Computed values

| crystal | space group | system | functional | remark | result | experiment |
|---|---|---|---|---|---|---|
| Rb2BaCr2O8 | R-3m | - | r2SCAN shifted to the HSE06 gap | - | energy at which direct absorption first reaches 1 per micrometre 4.65 eV; theoretical energy difference ΔE (absorption onset minus band gap) 0.18 eV; energy at which direct absorption first reaches 10 per micrometre 4.66 eV; direct contribution to the absorption coefficient at 589 nm 0.00 per μm; maximum theoretical PV efficiency for a 0.5-micrometer-thick absorber (direct absorption only) 0.0 % | - |
| tetragonal Ca2AgGa6Sn | P-4m2 | neutral Sn-on-Ca antisite, 30-atom cell | optB88-vdW | - | mean density of states in a window of roughly ±0.4 eV centred on EF 0.288 states/eV per atom | - |
| SrZnS2O8 | P-3 | - | PBEsol | - | electron band mass 0.53 m₀ | - |
| Pt3Al | I4/mcm | Mg substituting for Al, 12.5% Mg | r2SCAN | - | mean density of states in a window of roughly ±0.4 eV centred on EF 0.530 states/eV per atom | - |
| monoclinic Ca5Cu6O12(001) | P2/c | top layer Cu, then O and Ca, from the bulk band edges | r2SCAN | - | surface ionisation energy 3.99 eV | - |
| cubic LaAu4Sn12 | Im-3 | - | Eliashberg theory (on r2SCAN's linear response, with PBEsol's spin-orbit correction) | - | r2SCAN λ⟨ω²⟩ with spin-orbit correction where applied 51 meV²; logarithmic average phonon frequency ω_log in r2SCAN, including any spin-orbit correction 7.5 meV | - |
| SmHP4O12 | P-1 | - | r2SCAN | - | elastic stiffness constant C24 -8.2 GPa; elastic stiffness constant C25 -0.2 GPa; elastic stiffness constant C26 -9.7 GPa; elastic stiffness constant C34 -13.7 GPa; elastic stiffness constant C35 -0.4 GPa; elastic stiffness constant C36 -9.5 GPa | - |
| MgNb2O6 | Pbcn | (110) surface, ending in O over O and MgNb, from the bulk band edges | HSE06 | - | surface ionisation energy 8.21 eV | - |
| amorphous Al50Si50 oxide | - | - | r2SCAN with HSE06's shift | a learned potential made the glass | theoretical Tauc band gap 6.286 eV; refractive index at 633 nm 1.552 | - |
| orthorhombic InSbS3 | Pnma | Mg-for-In substitution, in the growth that favours it most | r2SCAN+rVV10 with HSE06 band edges | further charges may be stable | defect formation energy of the +3 charge state for EF at the valence band edge -0.90 eV; defect formation energy of the +1 charge state for EF at the valence band edge 0.40 eV; defect formation energy of the -1 charge state for EF at the valence band edge 1.46 eV | - |
| monoclinic AgSnP2Se6 | C2 | - | r2SCAN+rVV10 | - | electric field gradient Vzz at Ag -1.96 ×10²¹ V/m²; EFG asymmetry parameter η at the Ag site 0.69; electric field gradient Vzz at Sn -1.10 ×10²¹ V/m²; EFG asymmetry parameter η at the Sn site 0.77; electric field gradient Vzz at P -0.10 ×10²¹ V/m²; EFG asymmetry parameter η at the P site 0.94 | - |
| tetragonal BeMnTe2 | I-42d | - | PBEsol+U+SOC | - | largest local spin magnetic moment μ_spin 4.495 μB; maximum on-site orbital magnetic moment (absolute value) 0.016 μB | - |
| rhombohedral Ta2NiAl3 | R-3m | - | r2SCAN | - | ⟨q_Bader⟩(Ta) 0.29 e; ⟨q_Bader⟩(Ni) -3.54 e; ⟨q_Bader⟩(Al) 0.99 e | - |
| rhombohedral LaAlRu2O6 | R3 | - | SevenNet-0 (machine-learned potential) | - | C44 56.64 GPa; Voigt-Reuss-Hill Poisson ratio ν_VRH 0.359; longitudinal sound speed in the polycrystalline material 5.899 km/s; isotropic aggregate VS 2.763 km/s; elastic-constant Debye temperature TD 412.6 K | - |
| C16H20CoN14S2 | P-1 | - | r2SCAN+rVV10 | - | volume per atom 10.1 Å³ per atom | - |
| L12 TmIn3 | - | - | AM05 | - | volume per atom 23.3 Å³ per atom | volume 22.10 Å³/atom (diffraction) |
| ZnWN2 | P63mc | - | r2SCAN | - | total DOS at the Fermi energy calculated with SOC 0.014 per eV per atom; atomisation energy per atom including spin-orbit effects 5.08 eV/atom | - |
| K3Y2PuO6 | C2/m | - | HSE06 | - | theoretical direct band gap 2.85 eV | - |
| rhombohedral perovskite LaNiO3 | - | - | HSE06 | doubtful: it includes the strain energy of another functional's geometry | ΔEf -2.41 eV/atom | - |
| ScAsO3 | Pnma | - | HSE06 | - | magnetic moment per atom 0.00 μ_B/atom | - |
| orthorhombic ZrPb3O8 | C222 | - | PBEsol | doubtful | hole conductivity effective mass (directional harmonic mean) 5.566 m₀ | - |
| rhombohedral BaHfAs2 | R-3m | neutral Hf-on-Ba antisite, 28-atom cell, from the pure elements | r2SCAN | - | defect formation energy 2.38 eV | - |
| rhombohedral CaPt12B6 | R-3m | - | r2SCAN | - | Fermi-level DOS projected onto Ca 3d orbitals (per eV per Ca atom) 0.096; Fermi-level DOS projected onto Pt 5d orbitals (per eV per Pt atom) 0.30; Fermi-level DOS projected onto B 2p orbitals (per eV per B atom) 0.20 | - |
| monoclinic Pt6SiGe3 | C2/m | +1.6% uniaxial strain along [100] | PET-OMAD-S (machine-learned potential) | - | frequency of the lowest Γ-point optical mode (negative values denote imaginary frequencies) 53.98 cm⁻¹ | - |
| YN(100) (Fm-3m)/Ca2ZnN2(001) (I4/mmm) | - | - | r2SCAN+rVV10 with HSE06 band edges | - | valence band offset ΔEv (positive if lower in Ca2ZnN2) 0.04 eV; conduction band offset ΔEc (positive if lower in Ca2ZnN2) -0.49 eV | - |
| monoclinic C8H12O2S | P2_1 | - | HSE06 | - | theoretical direct band gap 5.65 eV; theoretical Eg (with SOC) 5.65 eV | - |
| rhombohedral K2Mn3I8 | R-3m | - | r2SCAN+U+rVV10 | the magnetic order is undecided | magnetic moment per atom 1.15 μ_B/atom | - |
| orthorhombic C4H7InO5 | Cmcm | - | HSE06 | - | theoretical E_gap 6.27 eV | - |
| MgCu5Zn7 | Imm2 | - | r2SCAN | - | mean Bader basin volume V_Bader of Mg 6.5 Å^3; mean Bader basin volume V_Bader of Cu 13.6 Å^3; mean Bader basin volume V_Bader of Zn 14.7 Å^3 | - |
| Cr5O12 | Pbcn | - | r2SCAN+U | - | K0 68 GPa | - |
| BaI2(001) (Pnma) on top of TiO2(101) (P4_2/mnm) | - | - | r2SCAN+rVV10 | - | work of separation per unit area 0.623 J m-2; minimum atom–atom distance between film and substrate 2.70 Å; interface dipole Δ -0.427 eV | - |
| tetragonal dodecacalcium hepta-aluminate | I-4 | hole carriers | HSE06+SOC | The holes are so heavy that they may hop rather than move in bands, which the calculation assumes | thermoelectric power at 600 K and a carrier density of 1e+18 cm⁻³ 728 uV/K; thermoelectric power at 600 K and a carrier density of 1e+19 cm⁻³ 530 uV/K; thermoelectric power at 600 K and a carrier density of 1e+20 cm⁻³ 330 uV/K | - |